Calculated properties

At the Boltzmann equation in r2SCAN+U level, rhombohedral CoCr(BO₃)₂ (R-3) (temperature: 300) (remark: without scattering by spins) shows a mean phonon thermal conductivity κph at room temperature calculated using r2SCAN with a Hubbard U correction of 47.4 W/(m K), a smallest principal value of the lattice thermal conductivity tensor at room temperature from the Boltzmann transport equation with r²SCAN+U of 42.71 W/(m K) and a r2SCAN+U Boltzmann-transport phonon thermal conductivity anisotropy factor (highest/lowest direction) at room temperature of 1.16.
At the r2SCAN+rVV10 level, Zr-doped HfO₂ glass (16 cation % Zr) (remark: a learned potential made the glass) shows a density of 8.85 g/cm3.
At the r2SCAN+U shifted to the HSE06 gap level, orthorhombic SrMn₂CrF₈ (Cmmm) shows a photon energy hν at the 1 per micron onset of direct absorption of 4.93 eV, a calculated onset–gap separation (E_onset − E_gap) of 1.75 eV, a photon energy hν at the 10 per micron onset of direct absorption of 7.67 eV, a linear absorption coefficient (direct transitions, 589 nm) of 0.00 per μm and a η_max of an ideal 0.5 μm thick solar cell (direct transitions only) of 0.1 %.
According to r2SCAN+U, hexagonal CuFeO₃ (P6₃/mmc) (remark: the magnetic order is undecided) has a total magnetic moment per atom of 0.0 μB/atom.
According to r2SCAN+U+rVV10, RbCdFeBr5 (C2/c) has an average Rb Bader charge of 0.86 e, an average Cd Bader charge of 1.10 e, an average Fe Bader charge of 1.21 e and an average Br Bader charge of -0.63 e.
According to r2SCAN+rVV10, a self-trapped hole in BaMgTe2 (Pnma) has a trapping energy E_trap of 0.23 eV.
At the r2SCAN level, ScMnIn5 (P4/mmm) shows an E_f of -0.2 eV per atom.
When VMoO5 (P4/n) is measured, the ordered moment is 0.41 μB (for V, 2 K, neutron powder diffraction). At the HSE06 level, tetragonal VMoO₅ (P4/n) shows a largest magnitude of the magnetisation integrated over one V-centred atomic sphere of 0.69 μ_B and a largest magnitude of the magnetisation integrated over one O-centred atomic sphere of 0.10 μ_B.